Simulation summary

formula	space group	case	theory	result	observed
C16H13ClO2S	P-1	Cl vacancy	DD-RSH-CAM	transition level ε(0/−1) measured from the VBM 4.09 eV; transition level ε(0/−1) measured down from the CBM 0.62 eV	-
Zn2P4O12·8H2O	P-1	-	r²SCAN shifted to the HSE06 gap	direct optical absorption onset E_onset at 1 μm⁻¹ 7.77 eV; computed absorption threshold measured from the band-gap energy 0.81 eV; direct optical absorption onset E_onset at 10 μm⁻¹ 8.85 eV; optical absorption coefficient for vertical transitions at a wavelength of 589 nm 0.00 per μm; ideal solar cell efficiency for a 0.5 μm thick absorber with direct absorption only 0.0 %	-
NiRhIr	Imm2	-	r²SCAN	average Bader charge of Ni 0.23 e; average Bader charge of Rh 0.00 e; average Bader charge of Ir -0.23 e	-
BiMgVO5	P21/c	at a temperature of 300 K	r²SCAN	median heat-carrier MFP 50 nm; median velocity of the phonons responsible for heat conduction 2.5 km/s; κ-weighted median phonon relaxation time 18 ps	-
Pd2Si	Fm-3m	-	r²SCAN	average volume per atom 15.3 A^3/atom	Pd2Si (P-62m): volume = 13.94 Å³/atom (diffraction)
Cu2ZnSnTe3Se	Cm	-	r²SCAN+rVV10	CIELAB lightness 62; CIE a* -3; b* -2; colour coordinate C* (CIELAB) 4	-
Ca2NbPt3Ge4	P-4m2	-	r²SCAN	magnitude of e²qQ/h at the Nb site 13.1 MHz; position of the highest-frequency peak in the niobium NQR spectrum 2.18 MHz	-
MnB4	P21/c	-	RPBE	average volume per atom 7.3 A^3/atom	MnB4 (C2/m): volume = 7.33 Å³/atom (diffraction)